First-principles data

DFT (LDA) run on Ba₂InNbO₆ (barium indium niobate) [No. 123] (remark: doubtful: the gap is so narrow that the bands may be crossed or inverted) finished: calculated bandgap = 0.09 eV
r2SCANh run on SrI₂ (strontium iodide) [No. 225] finished: calculated bandgap = 4.15 eV
DFT-PBEsol run on NiWO₄ (nickel(II) tungstate) [No. 13], uniaxial [100] strain of +3% (remark: not the ground state) finished: calculated bandgap = 0.42 eV; vs experiment: NiWO4 (P2/c): optical gap = 3.0 eV (from a Tauc plot that assumes an indirect gap, at room temperature, by optical absorption, on a platelet of compacted powder)
DFT-PBE run on MnNbWO₆ [No. 102] finished: calculated bandgap = 0.06 eV
rVV10 run on KLaS₂ (potassium lanthanum sulfide) [No. 166] finished: calculated bandgap = 2.54 eV; vs experiment: KLaS2 (R-3m): band gap = 3.82 eV (doped, band edge in photoluminescence excitation)
revTPSS run on B₂NAs [No. 115], (100)-plane biaxial strain: +2% finished: calculated bandgap = 0.00 eV
DFT-PBEsol run on Ta₄VC₅ [No. 12] finished: calculated bandgap = 0.00 eV
optB86b-vdW run on PbHgSe₂ [No. 156] finished: calculated bandgap = 0.43 eV
DFT-HSE06 run on CaB₂O₄ (calcium metaborate) [No. 5] finished: calculated bandgap = 7.12 eV
DFT-PBEsol run on L12 scandium trialuminide [No. 221], (110)-plane biaxial strain: -3% finished: calculated bandgap = 0.00 eV
GLLB-SC run on zinc-blende cadmium selenide [No. 216], under an applied pressure of 1 GPa finished: calculated bandgap = 1.50 eV; vs experiment: CdSe (zincblende, F-43m) at ambient pressure: band gap = 1.7 eV (300 K)
DFT-PBE run on rock-salt zinc(II) oxide finished: calculated bandgap = 0.76 eV; vs experiment: ZnO (wurtzite, P63mc): band gap = 3.2 eV
DFT-HSE06 run on ordered Cs₀.₅Na₀.₅TlBeF₄ [No. 156] finished: calculated bandgap = 5.99 eV
HSE06@PBE run on MgZn₅O₆ [No. 8] finished: calculated bandgap = 2.79 eV
DFT-HSE06 run on Rb₂SbCl₂F₃ [No. 36] finished: calculated bandgap = 5.45 eV
BLYP run on wurtzite cadmium sulphide [No. 186] finished: calculated bandgap = 0.88 eV; vs experiment: band gap = 2.5 eV (298 K)